Within r2SCAN+rVV10, La2Ir2I (space group P-6m2) is found to have a density of 9.20 g/cm³, an energy above competing phases of 13 meV/atom, a cohesive energy of 6.11 eV/atom and a states at Fermi level of 0.70 per eV per atom.

Within r2SCAN+rVV10, AlOCl (aluminum chloride oxide) (space group Pmmn) is found to have a density of 2.96 g/cm³, an energy above competing phases of 5 meV/atom and a cohesive energy of 5.32 eV/atom. Experimentally, it has a density of 2.6 g/cm³ (powder, X-ray density, X-ray diffraction).

Within hybrid DFT (HSE06), CsZnP (space group P63/mmc) is found to have a theoretical band gap of 1.1 eV.

Sr3Ni7Si4 (space group P63/mmc) was studied in r2SCAN+rVV10, from the Fermi surface, where its mean plasma frequency equals 5.11 eV.

Within r2SCAN+rVV10, for the best-conducting or the mean polarisation, SrHf2Se4 (space group P2/m) is found to have an energy of the lowest plasmon for the best-conducting or the mean polarisation of 1.71 eV.

Within DFT (r2SCAN), Zr2Au (space group I4/mmm) is found to have a share of sunlight that a flat surface absorbs of 41 %, a plasmonic quality −ε1/ε2 at 633 nm of 0.03, a reflectance at 633 nm of 60 %, a transmittance of daylight through a film 10 nm thick of 19 %, a contrast of the reflectance between polarisations at 633 nm of 1 points and a mean ε2 of the transitions between bands from 800 to 2500 nm of 38.0.

ordered Al0.25In0.75As (space group P-43m) was studied in r2SCANh, where its theoretical band gap equals 1.0 eV.

Within DFT (r2SCAN), Rb2VOF5 (space group Imm2) is found to have a net magnetic moment of 0.0 μB/atom.

Within DFT (PBEsol), cubic diamond (carbon) (+0.8% isotropic strain within the (001) plane) is found to have a lowest optical phonon at the zone centre (negative if imaginary) of 1286 cm⁻¹, a mean lattice thermal conductivity at 300 K of 2211 W/(m K), a lattice thermal conductivity across the c axis at 300 K of 2206 W/(m K), a lattice thermal conductivity along the c axis at 300 K of 2220 W/(m K) and a mean lattice thermal conductivity at 300 K with a single isotope of each element of 3082 W/(m K). In the lab, unstrained C (diamond, Fd-3m) shows a thermal conductivity of 2000 W/(m K) (293 K).

trirutile CrTa2O6 (space group P42/mnm) was studied in DFT (PBE), where its density equals 8.15 g/cm³, its energy above competing phases equals 47 meV/atom, its cohesive energy equals 6.87 eV/atom and its states at Fermi level equals 0.29 per eV per atom.

ordered Ga0.75Al0.25P (space group I-42m) was studied in DFT (PBEsol), where its lowest optical phonon at the zone centre (negative if imaginary) equals 104.2 cm⁻¹, its mean lattice thermal conductivity at 300 K equals 53.93 W/(m K), its lattice thermal conductivity across the c axis at 300 K equals 54.65 W/(m K), its lattice thermal conductivity along the c axis at 300 K equals 52.49 W/(m K) and its mean lattice thermal conductivity at 300 K with a single isotope of each element equals 55.52 W/(m K).

CuS2 (copper disulphide) (space group Pnnm) was studied in DFT (PBEsol) (remark: without LO-TO splitting), where its highest zone-center phonon frequency equals 504 cm-1. Experiment gives CuS2 (Pa-3) a highest zone-centre phonon of 512 cm⁻¹ (powder, Raman scattering in a diamond anvil cell).

Within DFT (r2SCAN), Cs2Np3O11 (space group P4mm) is found to have a density of 6.40 g/cm³, an energy above competing phases of 27 meV/atom and a cohesive energy of 5.52 eV/atom.

Li8Se3O (space group Pm-3m) was studied in DFT (PBEsol), where its mean electronic relative permittivity equals 4.301, its long-wavelength refractive index (mean over directions) equals 2.074 and its birefringence (extraordinary less ordinary index) equals 0.000.

Li7Cr2O6F3 (space group C2/m) was studied in r2SCAN+U, where its density equals 3.42 g/cm³ and its energy above competing phases equals 15 meV/atom.

Tl3In3TeS2 (space group P31m) was studied in hybrid DFT (HSE06), where its theoretical band gap equals 0.7 eV.